Simulation summary

LiVCl4 (C2/m)
functional: r2SCAN+rVV10
volume: 20.7 Å³/atom

Pb₂HgSnTeSe₃ (Pm), 6 GPa
functional: r2SCAN meta-GGA
volume: 26.1 Å³/atom

NiPd₂Sn (P4/mmm)
functional: SOGGA11
volume: 15.7 Å³/atom

Ca4CdIn3 (I4/mmm)
functional: r2SCAN meta-GGA
volume: 28.2 Å³/atom

NbNiGa (F4̄3m)
functional: r2SCAN meta-GGA
volume: 15.5 Å³/atom

ordered V₂In₀.₅Al₀.₅C (P6̄m2), 6 GPa
functional: GGA-PBEsol
volume: 12.0 Å³/atom

CuNiAuO₄ (Imma)
functional: r2SCAN+U
volume: 11.2 Å³/atom

CdSiGeO5 (C2/c)
functional: r2SCAN meta-GGA
volume: 10.6 Å³/atom

C₁₄H₁₃BrO₃ (P1̄)
functional: r2SCAN+rVV10
volume: 9.8 Å³/atom

ordered CGe₀.₄Si₀.₆ (Imm2)
functional: PET-MAD-S 1.6 (machine-learned potential)
volume: 12.7 Å³/atom

Rb₂LiInP₂ (Ibam)
functional: r2SCAN+rVV10
volume: 26.6 Å³/atom

LiBaPrO₃ (P2₁/m)
functional: r2SCAN meta-GGA
volume: 16.6 Å³/atom

C₁₀H₂₂MnN₄O₁₆P₄ (P1̄), 5 GPa
functional: rVV10
volume: 8.2 Å³/atom
measured: C10H22MnN4O16P4 (P-1) at ambient pressure: volume = 9.59 Å³/atom (291 K, diffraction)

half-Heusler LiAlGe
functional: r2SCAN meta-GGA
volume: 17.7 Å³/atom
measured: volume = 17.81 Å³/atom (293 K, diffraction)

silver tetrabromomercurate (Ag₂HgBr₄) (Cmmm)
functional: r2SCAN+rVV10
volume: 26.6 Å³/atom

FeSi-type PtAl, -2.4% [001] uniaxial strain
functional: PET-MAD-S 1.6 (machine-learned potential)
volume: 14.4 Å³/atom

EuCd₂Sb₂ (P3̄m1)
functional: r2SCAN+rVV10
volume: 29.3 Å³/atom

KNaTiMn₂As₂O₂ (I4mm)
functional: r2SCAN meta-GGA
volume: 16.6 Å³/atom

NiRh₂ (I4/mmm)
functional: r2SCAN meta-GGA
volume: 12.9 Å³/atom

Y₂AgAl (Pmma)
functional: r2SCAN meta-GGA
volume: 23.7 Å³/atom

Y₆Ag₅Sb (Immm)
functional: r2SCAN meta-GGA
volume: 24.4 Å³/atom

C₇H₈ClNO₂ (P2₁/c)
functional: r2SCAN+rVV10
volume: 9.7 Å³/atom

C₂H₂N₄O₁₂ (P2₁/c), biaxially strained by -1.2% in the (010) plane
functional: PET-OMat-S+D3(BJ) (machine-learned potential)
volume: 11.9 Å³/atom
measured: unstrained C2H2N4O12 (P21/c): volume = 11.43 Å³/atom (173 K, diffraction)

InGa₅AsSb₅ (P3m1), -1.2% [0001] uniaxial strain
functional: r2SCAN-L
volume: 28.6 Å³/atom